How well do first-principles methods describe AlB2-type VB2 (P6/mmm)?

Band gap: calculated: revTPSS 0.00 eV; v2-sregTM 0.00 eV; r²SCAN 0.00 eV; rSCAN 0.00 eV; LDA 0.00 eV; GGA-PBE 0.00 eV; GW (G0W0@PBEsol) 0.00 eV; SOGGA11 0.00 eV; LAK 0.00 eV; rMS-RPBEl 0.00 eV; HSE 0.00 eV; LDA+SOC 0.00 eV; HSE12s 0.00 eV; r2SCAN+D3(BJ)-ATM 0.00 eV | expt.: 0 eV (a metal, no gap)
Entropy at 300 K: calculated: PET-OMAD-S (machine-learned potential) 31.98 J/(K mol VB2); GGA-PBE 31.92 J/(K mol VB2); GGA-PBEsol 30.69 J/(K mol VB2) | expt.: 30.12 J/(mol K) (standard entropy, 298.15 K)
Thermal expansion at 300 K: calculated: PET-OMAD-S (machine-learned potential) 5.216 10⁻⁶/K; GGA-PBE 5.782 10⁻⁶/K; r2SCAN, quasi-harmonic to first order 6 10⁻⁶/K; r²SCAN 6.1 10⁻⁶/K; GGA-PBEsol 5.38 10⁻⁶/K | expt.: 7.6 10⁻⁶/K (300 to 1300 K); 7.5 10⁻⁶/K (AlB2 type); 7.56 10⁻⁶/K (hexagonal)
Lattice constant c: calculated: GGA-PBE 3.028 Å; PBE0 2.976 Å; r²SCAN 3.014 Å; LDA 2.962 Å; optB88-vdW 3.046 Å; GGA-PBEsol 2.988 Å; r2SCAN+D4 2.996 Å; r2SCAN-L 3.029 Å; optB86b-vdW 3.019 Å; vdW-DF3-opt2 3.014 Å; HSE 2.979 Å; AM05 2.976 Å; vdW-DF2 3.11 Å; BEEF-vdW 3.029 Å | expt.: 3.055 Å (C32 (AlB2 type)); 3.06 Å (C32); 3.056 Å (C32, V-rich); 3.056 Å (powder, 300 K, X-ray diffraction)
Debye temperature: calculated: GGA-PBEsol 1162 K; GGA-PBE 1131 K; PET-OMat-S (machine-learned potential) 1112 K; PET-OMAD-S (machine-learned potential) 1111 K; r2SCAN+rVV10 1171 K; LDA 1183 K; HSE 1198 K; r²SCAN 1164 K; PET-MAD-S 1.6 (machine-learned potential) 1120 K | expt.: 880 K; 850 K (calorimetric, low-temperature specific heat); 693 K (calorimetric, low temperature, acoustic modes only convention, low-temperature heat capacity)
Cohesive energy: calculated: the RPA on formation and cohesion (on PBE's orbitals) 6.1 eV/atom; GGA-PBE 6.71 eV/atom; r2SCAN+rVV10 6.63 eV/atom; r²SCAN 6.46 eV/atom | expt.: 6.43 eV per atom (hexagonal, atomization energy from thermochemical data at 298 K)